KPRb₂ (space group Fm-3m) / DFT (r2SCAN) / bulk modulus: 16 GPa
Ga₅NiY₃ (space group P-62m) / DFT (r2SCAN) / imaginary part of the interband dielectric function at 0.5 eV: 32 / imaginary part of the interband dielectric function at 0.75 eV: 27 / imaginary part of the interband dielectric function at 1 eV: 24 / imaginary part of the interband dielectric function at 1.25 eV: 25 / imaginary part of the interband dielectric function at 1.5 eV: 34 / imaginary part of the interband dielectric function at 2 eV: 25
AgLaZn₂ (space group F-43m) / DFT (r2SCAN) / 5d orbital population per La atom (occupied states): 3.2 / centroid of the occupied La 5d PDOS (EF = 0): -1.89 eV / 4f orbital population per La atom (occupied states): 0.2 / centroid of the occupied La 4f PDOS (EF = 0): -1.90 eV / 4d orbital population per Ag atom (occupied states): 9.7 / centroid of the occupied Ag 4d PDOS (EF = 0): -4.99 eV
Rb2AgBi (space group Cmcm) / PET-OMat-S (machine-learned potential) / frequency of the lowest Γ-point optical mode (negative values denote imaginary frequencies): 29.43 cm^-1
As₂Ca₂Mg₂O (space group I4/mmm), holes in the valence band / r²SCAN + spin-orbit coupling / peak thermoelectric power factor per relaxation time at room temperature: 13 ×10¹⁰ W/(m K² s) / peak thermoelectric power factor per relaxation time at 600 K: 49 ×10¹⁰ W/(m K² s) / peak thermoelectric power factor per relaxation time at 900 K: 90 ×10¹⁰ W/(m K² s)
GaAl7O12 (space group R-3), interstitial H, in the growth that favours it most / r²SCAN with HSE06 band edges (remark: further charges may be stable) / defect formation energy at the valence band maximum (q = +1): -1.66 eV / defect formation energy at the valence band maximum (q = 0): 4.24 eV / defect formation energy at the valence band maximum (q = -1): 8.58 eV
MgCd3S2TeSe (space group Pm) / PET-OMat-S (machine-learned potential) / frequency of the lowest Γ-point optical mode (negative values denote imaginary frequencies): 30.60 cm^-1
B₂GaNi₇ (space group I4/mmm) / DFT (r2SCAN) / 2p orbital population per B atom (occupied states): 2.8 / centroid of the occupied B 2p PDOS (EF = 0): -4.38 eV
Cr₂MnTe₆V (2-1-12) (space group P-31c) / DFT (r2SCAN) / WF: 5.1 eV
Mo₃O₁₄V₂ (space group P1) / r²SCAN+U / static relative permittivity: 41
Hf2InB (space group R-3m) / DFT (r2SCAN) / imaginary part of the interband dielectric function at 0.5 eV: 22 / imaginary part of the interband dielectric function at 0.75 eV: 30 / imaginary part of the interband dielectric function at 1 eV: 19 / imaginary part of the interband dielectric function at 1.25 eV: 14 / imaginary part of the interband dielectric function at 1.5 eV: 15 / imaginary part of the interband dielectric function at 2 eV: 15
CCs (space group Pnma) / DFT-PBEsol / enthalpy of formation: 0.3 eV atom⁻¹
K2LiInBr6 (space group P21/c) / r²SCAN+rVV10 / E_above_hull: 0.0 meV/atom / E_coh per atom: 3.06 eV atom⁻¹ / mass per unit volume: 3.88 g/cm3
AlGaSSe, isolated sheet, bilayer, 180° twist, Se on top of Se / HISS (remark: doubtful) / E_vac − E_CBM: 3.2 eV
film of tetragonal SnO(001) on tetragonal CaWO₄(001) / r²SCAN+rVV10 with HSE06 band edges / valence-band edge of SnO above that of CaWO₄: 3.94 eV / conduction-band edge of SnO above that of CaWO₄: -1.40 eV
As₄Ru (space group P-1) / r²SCAN+rVV10 / shear modulus: 81 GPa / elastic modulus (E): 199 GPa
BiGaO3 (space group P31) / DFT (r2SCAN) / mass per unit volume: 8.61 g/cm3 / energy above the convex hull of competing phases: 64 meV/atom / E_coh per atom: 4.37 eV atom⁻¹
Au₂CeCs₂Se₄ (space group C2/m) / r²SCAN+rVV10 / principal EFG component Vzz at the Cs site: -6.46 ×10²¹ V/m² / Cs quadrupolar asymmetry parameter ηQ: 0.08 / abs(CQ) for Cs: 0.536 MHz / highest-frequency Cs NQR line: 0.115 MHz
Ca₃GaN₃ (space group Cmcm), at T = 300 K / DFT (r2SCAN) / κL: 5.4 W/m-K / monoisotopic lattice thermal conductivity: 5.5 W/m-K / lattice contribution to the thermal conductivity with 100 nm grains: 3.8 W/m-K / phonon thermal diffusivity: 2.5 mm²/s / heat capacity at constant volume (Cv): 2.15 MJ/(m³ K) / heat-capacity-weighted phonon–phonon linewidth in per cent of frequency: 2.1
α-GeTe / DFT (r2SCAN) / enthalpy of formation: 0.0 eV atom⁻¹ [experiment: formation enthalpy = -49.6 kJ/mol (at 298 K)]
Fe2P-type BaI₂ / r²SCAN and r²SCAN+rVV10 / static relative permittivity: 11
Br₆NiPu (space group C2/m) / r²SCAN+U+rVV10 shifted to the HSE06 gap / static refractive index n(0): 2.17 / ion-clamped dielectric constant: 4.73 / refractive index at a wavelength of 589 nm: 2.45 / long-wavelength refractive-index anisotropy: 0.224 / Δn(589 nm): 0.497 / direct absorption edge (α = 1 μm⁻¹): 1.90 eV
CuRbSe₄ (space group P2₁2₁2₁) / r²SCAN+rVV10 / energy separation ΔE to the next valence band: 0.00 eV
AgBi₄F₁₃ (space group I-4), holes in the valence band / r²SCAN + spin-orbit coupling (remark: The holes are so heavy that they may hop rather than move in bands, which the calculation assumes) / Seebeck coefficient S at room temperature and doping concentration 1e+18 cm⁻³: 792 μV/K / Seebeck coefficient S at room temperature and doping concentration 1e+19 cm⁻³: 593 μV/K / Seebeck coefficient S at room temperature and doping concentration 1e+20 cm⁻³: 394 μV/K / Seebeck coefficient S at room temperature and doping concentration 1e+21 cm⁻³: 189 μV/K
MnCo3Ga4 (space group I4/mmm) / DFT (r2SCAN) / mass per unit volume: 8.62 g/cm3 / energy above the convex hull of competing phases: 95 meV/atom / E_coh per atom: 3.72 eV atom⁻¹ / density of states at the Fermi level: 0.35 per eV per atom
rutile O₂Ti (space group P4₂/mnm), Ni(Ti) center / r²SCAN with HSE06 band edges (remark: further charges may be stable) / acceptor ionization energy (0/−1): 0.98 eV / (0/−1) defect level below the bottom of the conduction band: 2.41 eV / (−1/−2) defect level above the top of the valence band: 1.20 eV / (−1/−2) defect level below the bottom of the conduction band: 2.19 eV
Ag₂F₈PuSr (space group Pmmm) / r²SCAN+U / total magnetic moment per atom: 0.0 μB per atom
C21H15NS2 (space group P-1) / r²SCAN+rVV10 / 2p orbital population per C atom (occupied states): 2.8 / band center ε_2p − E_VBM of occupied C states: -4.96 eV / 1s orbital population per H atom (occupied states): 0.7 / band center ε_1s − E_VBM of occupied H states: -5.99 eV / 2p orbital population per N atom (occupied states): 3.5 / band center ε_2p − E_VBM of occupied N states: -3.80 eV
NbNiRhV (space group Pmmm) / DFT (r2SCAN) / average QTAIM charge of Nb: 0.95 e / average QTAIM charge of V: 0.89 e / average QTAIM charge of Ni: -0.66 e / average QTAIM charge of Rh: -1.18 e
NbW₂ (space group I4/mmm) / DFT (r2SCAN) / real dielectric function ε1(633 nm): -2.5 / imaginary part of the relative permittivity at 633 nm: 24
AgIn₄Ni (space group P4/mmm), neutral Va(In) center, pure-element reservoirs, 24-atom supercell / PET-OMat-S (machine-learned potential) / energy of formation: 1.3 eV
Tl2HfI4Cl2 (space group C2/m) / r²SCAN+rVV10 / principal EFG component Vzz at the I site: 14.8 ×10²¹ V/m² / I quadrupolar asymmetry parameter ηQ: 0.77 / abs(CQ) for I: 246 MHz / highest-frequency I NQR line: 67.4 MHz / principal EFG component Vzz at the Cl site: 3.77 ×10²¹ V/m² / Cl quadrupolar asymmetry parameter ηQ: 0.29